DFT results

BeO (Pm-3n)
functional: r²SCAN
zz component of the Be electric-field-gradient tensor in its principal axis system: -0.26 ×10²¹ V/m²
quadrupole asymmetry parameter for beryllium: 0.00
magnitude of e²qQ/h at the Be site: 0.339 MHz
highest zero-field quadrupole resonance frequency of the Be nuclei: 0.169 MHz
zz component of the O electric-field-gradient tensor in its principal axis system: -1.98 ×10²¹ V/m²
quadrupole asymmetry parameter for oxygen: 0.00
experiment: BeO (P63mc): quadrupole coupling = 0.0394 MHz (for Be, for ⁹Be, by nuclear magnetic resonance, on a single crystal)

SiSeS (Ima2)
functional: r2SCAN+rVV10
zz component of the Si electric-field-gradient tensor in its principal axis system: -0.36 ×10²¹ V/m²
quadrupole asymmetry parameter for silicon: 0.41
zz component of the Se electric-field-gradient tensor in its principal axis system: -31.7 ×10²¹ V/m²
quadrupole asymmetry parameter for selenium: 0.42
zz component of the S electric-field-gradient tensor in its principal axis system: -12.8 ×10²¹ V/m²
quadrupole asymmetry parameter for sulfur: 0.67

intermetallic Ca<sub>2</sub>Pt<sub>4</sub>InGa<sub>3</sub> (P-4m2)
functional: r²SCAN
zz component of the Ca electric-field-gradient tensor in its principal axis system: 1.63 ×10²¹ V/m²
quadrupole asymmetry parameter for calcium: 0.04
magnitude of e²qQ/h at the Ca site: 1.61 MHz
highest zero-field quadrupole resonance frequency of the Ca nuclei: 0.344 MHz
zz component of the In electric-field-gradient tensor in its principal axis system: -7.71 ×10²¹ V/m²
quadrupole asymmetry parameter for indium: 0.00

Ba2Cu3O4Cl2 (I4/mmm)
functional: r2SCAN+U
zz component of the Ba electric-field-gradient tensor in its principal axis system: -2.31 ×10²¹ V/m²
quadrupole asymmetry parameter for barium: 0.01
magnitude of e²qQ/h at the Ba site: 13.2 MHz
highest zero-field quadrupole resonance frequency of the Ba nuclei: 6.60 MHz
zz component of the O electric-field-gradient tensor in its principal axis system: 8.39 ×10²¹ V/m²
quadrupole asymmetry parameter for oxygen: 0.59

Sc5Zn2Te (I4/mcm)
functional: r²SCAN
zz component of the Zn electric-field-gradient tensor in its principal axis system: -4.44 ×10²¹ V/m²
quadrupole asymmetry parameter for zinc: 0.78
magnitude of e²qQ/h at the Zn site: 13.1 MHz
highest zero-field quadrupole resonance frequency of the Zn nuclei: 3.59 MHz
zz component of the Te electric-field-gradient tensor in its principal axis system: -7.06 ×10²¹ V/m²
quadrupole asymmetry parameter for tellurium: 0.00

intermetallic Ba<sub>3</sub>Cu<sub>2</sub>Sn<sub>7</sub> (Cmmm)
functional: r²SCAN
zz component of the Cu electric-field-gradient tensor in its principal axis system: 0.79 ×10²¹ V/m²
quadrupole asymmetry parameter for copper: 0.84
magnitude of e²qQ/h at the Cu site: 4.19 MHz
highest zero-field quadrupole resonance frequency of the Cu nuclei: 2.33 MHz

intermetallic BaTl<sub>3</sub> (Cmcm)
functional: r²SCAN
zz component of the Ba electric-field-gradient tensor in its principal axis system: 1.07 ×10²¹ V/m²
quadrupole asymmetry parameter for barium: 0.72
magnitude of e²qQ/h at the Ba site: 6.11 MHz
highest zero-field quadrupole resonance frequency of the Ba nuclei: 3.31 MHz

La5Sn3O (P63/mcm)
functional: r²SCAN
zz component of the Sn electric-field-gradient tensor in its principal axis system: 10.7 ×10²¹ V/m²
quadrupole asymmetry parameter for tin: 0.40
zz component of the O electric-field-gradient tensor in its principal axis system: 0.80 ×10²¹ V/m²
quadrupole asymmetry parameter for oxygen: 0.00
magnitude of e²qQ/h at the O site: 0.494 MHz
highest zero-field quadrupole resonance frequency of the O nuclei: 0.148 MHz

intermetallic LaRh<sub>2</sub>Ga<sub>2</sub> (P4/nmm)
functional: r²SCAN
zz component of the La electric-field-gradient tensor in its principal axis system: -0.75 ×10²¹ V/m²
quadrupole asymmetry parameter for lanthanum: 0.00
magnitude of e²qQ/h at the La site: 3.75 MHz
highest zero-field quadrupole resonance frequency of the La nuclei: 0.804 MHz

LaGdOs2P2O2 (P4mm)
functional: r²SCAN
zz component of the Gd electric-field-gradient tensor in its principal axis system: 11.4 ×10²¹ V/m²
quadrupole asymmetry parameter for gadolinium: 0.00

barium silver antimonide (BaAgSb) (P6<sub>3</sub>/mmc)
functional: r2SCAN+rVV10
zz component of the Sb electric-field-gradient tensor in its principal axis system: -14.8 ×10²¹ V/m²
quadrupole asymmetry parameter for antimony: 0.00
magnitude of e²qQ/h at the Sb site: 194 MHz
highest zero-field quadrupole resonance frequency of the Sb nuclei: 58.2 MHz

hafnium zinc germanide (HfZnGe<sub>2</sub>) (P4/nmm)
functional: r²SCAN
zz component of the Hf electric-field-gradient tensor in its principal axis system: 3.02 ×10²¹ V/m²
quadrupole asymmetry parameter for hafnium: 0.00
magnitude of e²qQ/h at the Hf site: 246 MHz
highest zero-field quadrupole resonance frequency of the Hf nuclei: 52.8 MHz
zz component of the Zn electric-field-gradient tensor in its principal axis system: -0.07 ×10²¹ V/m²
quadrupole asymmetry parameter for zinc: 0.00

intermetallic VNi<sub>12</sub>In<sub>3</sub> (P4/mmm)
functional: r²SCAN
zz component of the V electric-field-gradient tensor in its principal axis system: 0.71 ×10²¹ V/m²
quadrupole asymmetry parameter for vanadium: 0.00
magnitude of e²qQ/h at the V site: 0.890 MHz
highest zero-field quadrupole resonance frequency of the V nuclei: 0.191 MHz

hafnium silicide (Hf<sub>5</sub>Si<sub>3</sub>) (P6<sub>3</sub>/mcm)
functional: r²SCAN
zz component of the Si electric-field-gradient tensor in its principal axis system: 2.98 ×10²¹ V/m²
quadrupole asymmetry parameter for silicon: 0.59

intermetallic MoNi<sub>14</sub>Pt (Amm2)
functional: r²SCAN
zz component of the Mo electric-field-gradient tensor in its principal axis system: 2.78 ×10²¹ V/m²
magnitude of e²qQ/h at the Mo site: 1.48 MHz
highest zero-field quadrupole resonance frequency of the Mo nuclei: 0.431 MHz

Ca2IrCu (P4/mmm)
functional: r²SCAN
zz component of the Ca electric-field-gradient tensor in its principal axis system: -0.40 ×10²¹ V/m²
quadrupole asymmetry parameter for calcium: 0.00
magnitude of e²qQ/h at the Ca site: 0.396 MHz
highest zero-field quadrupole resonance frequency of the Ca nuclei: 0.085 MHz
zz component of the Cu electric-field-gradient tensor in its principal axis system: -0.16 ×10²¹ V/m²
quadrupole asymmetry parameter for copper: 0.00